Computed values

Formula & Space group & System & Method & Remark & Result & expt. \\
\hline
triclinic Ca₂TiMoO₆ & P1̄ & - & r2SCAN+U & - & CV at 50 K 20 J/(mol K); CV at 100 K 75 J/(mol K); CV at 200 K 156 J/(mol K); CV at 298 K 196 J/(mol K); CV at 600 K 233 J/(mol K); CV at 1000 K 243 J/(mol K) & - \\
orthorhombic Y₆Co₂Pd & Immm & - & DFT (r2SCAN) & - & distance to the convex hull 44 meV atom⁻¹; cohesion energy 4.47 eV atom⁻¹; total DOS at the Fermi energy 0.90 per eV per atom; Sommerfeld parameter γ from the bare DOS at EF 19.08 mJ/(mol K²); density ρ 5.74 g/cm3 & - \\
zinc-blende GaN & F-43m & at 3 GPa & DFT (r2SCAN) & - & mean linear thermal expansivity at 300 K 3.258 10⁻⁶/K; mean Gruneisen parameter ⟨γ⟩ (300 K) 0.797; molar heat capacity at constant pressure and 300 K 34.70 J/(mol K); standard entropy at 298.15 K 31.56 J/(mol K) & GaN (P63mc) at ambient pressure: heat capacity = 36 J/(mol K), standard entropy = 36.5 J/(mol K) (powder, 298 K, heat-capacity calorimetry); GaN (hexagonal, P63mc) at ambient pressure: linear thermal expansion coefficient = 5.59 10⁻⁶/K \\
monoclinic Cu₂Al₂Te₃Se & C2 & - & r2SCAN+rVV10 & - & CV at 50 K 71.2 J/(mol K); CV at 100 K 128.0 J/(mol K); CV at 200 K 172.8 J/(mol K); CV at 298 K 186.4 J/(mol K); CV at 600 K 196.0 J/(mol K); CV at 1000 K 198.4 J/(mol K) & - \\
orthorhombic RhPd₃As₂ & Ibam & - & DFT (r2SCAN) & - & distance to the convex hull 46 meV atom⁻¹; cohesion energy 4.31 eV atom⁻¹; total DOS at the Fermi energy 0.41 per eV per atom; Sommerfeld parameter γ from the bare DOS at EF 5.76 mJ/(mol K²); density ρ 9.99 g/cm3 & - \\
amorphous Si72Mg28 oxynitride with 40% N & - & - & r2SCAN+rVV10 & a learned potential made the glass & vibrational entropy at 300 K 1.56 k_B per atom; zero-point energy 99.9 meV atom⁻¹ & - \\
TiMo & Amm2 & - & DFT (r2SCAN) & - & distance to the convex hull 43 meV atom⁻¹; cohesion energy 5.23 eV atom⁻¹; total DOS at the Fermi energy 0.95 per eV per atom; Sommerfeld parameter γ from the bare DOS at EF 4.46 mJ/(mol K²); density ρ 7.50 g/cm3 & - \\
LaMg3In2 & C2/m & - & DFT (r2SCAN) & - & distance to the convex hull 27 meV atom⁻¹; cohesion energy 2.67 eV atom⁻¹; total DOS at the Fermi energy 0.38 per eV per atom; Sommerfeld parameter γ from the bare DOS at EF 5.40 mJ/(mol K²); density ρ 4.77 g/cm3 & - \\
tetragonal Ag₂AuVS₄ & I4̄2m & - & DFT (r2SCAN) & - & distance to the convex hull 87 meV atom⁻¹; cohesion energy 3.61 eV atom⁻¹; total DOS at the Fermi energy 0.08 per eV per atom; Sommerfeld parameter γ from the bare DOS at EF 1.44 mJ/(mol K²); density ρ 5.61 g/cm3; SOC-corrected formation energy -0.401 eV atom⁻¹ & - \\
luberoite (Pt₅Se₄) & - & - & DFT (r2SCAN) & - & CV at 50 K 66.6 J/(mol K); CV at 100 K 146.7 J/(mol K); CV at 200 K 198.9 J/(mol K); CV at 298 K 212.4 J/(mol K); CV at 600 K 221.4 J/(mol K); CV at 1000 K 223.2 J/(mol K) & - \\
V6Ga2CN & C2/m & - & PBEsol+DMFT & - & γ 22.82 mJ/(mol K²) & - \\
Hf3Mn2Co & Pmmm & - & DFT (r2SCAN) & - & distance to the convex hull 96 meV atom⁻¹; cohesion energy 5.18 eV atom⁻¹; total DOS at the Fermi energy 0.61 per eV per atom; Sommerfeld parameter γ from the bare DOS at EF 8.58 mJ/(mol K²); density ρ 12.04 g/cm3; SOC-corrected formation energy -0.148 eV atom⁻¹ & - \\
tetragonal CoCuAuNi₂ & P4mm & -1.6% biaxial strain in the (001) plane & PBEsol+DMFT & - & γ 71.45 mJ/(mol K²) & - \\
triclinic C₁₀H₁₀CuN₆O₆ & P1̄ & - & r2SCAN+rVV10 & - & CV at 50 K 86 J/(mol K); CV at 100 K 168 J/(mol K); CV at 200 K 264 J/(mol K); CV at 298 K 346 J/(mol K); CV at 600 K 544 J/(mol K); CV at 1000 K 667 J/(mol K) & - \\
monoclinic LaRuSi₂ & P2₁/m & - & DFT (r2SCAN) & - & distance to the convex hull 0.0 meV atom⁻¹; cohesion energy 5.77 eV atom⁻¹; total DOS at the Fermi energy 0.42 per eV per atom; Sommerfeld parameter γ from the bare DOS at EF 3.92 mJ/(mol K²); density ρ 6.42 g/cm3 & - \\
trigonal Nb₃CrAl₂C₂ & P3m1 & - & PBEsol+DMFT & - & γ 7.984 mJ/(mol K²) & - \\
orthorhombic PdPtAuIn & Pmmm & - & DFT (r2SCAN) & - & distance to the convex hull 0.0 meV atom⁻¹; cohesion energy 4.33 eV atom⁻¹; total DOS at the Fermi energy 0.16 per eV per atom; Sommerfeld parameter γ from the bare DOS at EF 1.48 mJ/(mol K²); density ρ 15.27 g/cm3; SOC-corrected formation energy -0.424 eV atom⁻¹ & - \\
monoclinic Sr₃Ce₂PaN₆ & C2/m & - & DFT (r2SCAN) & - & CV at 50 K 59 J/(mol K); CV at 100 K 148 J/(mol K); CV at 200 K 236 J/(mol K); CV at 298 K 266 J/(mol K); CV at 600 K 290 J/(mol K); CV at 1000 K 296 J/(mol K) & - \\
FeSi & P63/mmc & - & PBEsol+DMFT & - & γ 8.028 mJ/(mol K²) & FeSi (cubic, P213): Sommerfeld coefficient = 5.1 mJ/(mol K²) (linear term below 0.1 K, from defect-induced carriers) \\
orthorhombic Y₂FeIrGa₄ & Amm2 & - & PBEsol+DMFT & not the ground state & γ 60.592 mJ/(mol K²) & - \\
orthorhombic CoSn₂ & Cmce & - & DFT (r2SCAN) & - & distance to the convex hull 70 meV atom⁻¹; cohesion energy 3.68 eV atom⁻¹; total DOS at the Fermi energy 0.34 per eV per atom; Sommerfeld parameter γ from the bare DOS at EF 2.40 mJ/(mol K²); density ρ 8.71 g/cm3; SOC-corrected formation energy 0.073 eV atom⁻¹ & - \\
monoclinic CrRuTe₃ & Pm & - & PET-OMat, harmonic, at constant volume, on a structure that the potential relaxed and DFT didn't & - & harmonic heat capacity at 298 K by a learned potential 119.5 J/(mol K) & - \\
Cu₁₀Sn₃ co-doped with Zn (6 of 20 Cu sites) and Ga (3 of 6 Sn sites) & - & - & DFT (r2SCAN) & - & excess volume relative to the pure elements -7.61 %; energy of formation ΔEf -0.0288 eV/atom; decomposition energy (compound minus competing phases) 0.075 eV/atom & - \\
MgNiSiO₄ olivine & - & - & r2SCAN+U & - & CV at 50 K 8.4 J/(mol K); CV at 100 K 37.1 J/(mol K); CV at 200 K 88.9 J/(mol K); CV at 298 K 119.0 J/(mol K); CV at 600 K 155.4 J/(mol K); CV at 1000 K 167.3 J/(mol K) & - \\